## wurtzite-stannite MnCu<sub>2</sub>GeS<sub>4</sub>, (010) surface, 2 S termination above 2 Cu, from the bulk band edges
r2SCAN results
surface ionization energy: 5.27 eV

## interface of SiGe (Ge fraction 0.65625) with GeSn (Sn fraction 0.0625) on Ge(001)
HSE06 with spin–orbit coupling results
electron barrier from the first layer into the second: 0.137 eV
hole barrier from the first layer into the second: -0.329 eV
calculated first layer's gap: 0.737 eV
calculated second layer's gap: 0.546 eV

## Li<sub>6</sub>O<sub>5</sub>PCl (F-43m), holes
HSE06 with spin–orbit coupling results
remark: The holes are so heavy that they may hop rather than move in bands, which the calculation assumes
highest power factor over relaxation time (300 K): 3.4 ×10¹⁰ W/(m K² s)
highest power factor over relaxation time (600 K): 3.7 ×10¹⁰ W/(m K² s)
highest power factor over relaxation time (900 K): 4.2 ×10¹⁰ W/(m K² s)

## C<sub>8</sub>H<sub>16</sub>CuN<sub>8</sub>Pt (P-1)
r2SCAN+rVV10 results
volume: 9.6 Å³ per atom
observed: volume = 10.41 Å³/atom (298 K, diffraction)

## LaNi<sub>2</sub>(111) on top of CsS(010)
r2SCAN+rVV10 results
shortest distance across: 2.14 Å

## RbMgNpTe3 (Cmcm)
r2SCAN+rVV10 results
formation energy: -1.29 eV per atom

## ordered SnSe<sub>0.75</sub>S<sub>0.25</sub> (C2)
PBEsol results
formation energy: -0.30 eV per atom

## bixbyite In<sub>2</sub>O<sub>3</sub> (Ia-3), Ti<sub>In</sub>-Mg<sub>In</sub> associate
HSE06 results
binding energy (positive if they attract) (Fermi level at mid-gap): 0.43 eV
binding energy (positive if they attract) (Fermi level at the conduction band's bottom): 0.43 eV
binding energy (positive if they attract) (between neutral defects): 2.27 eV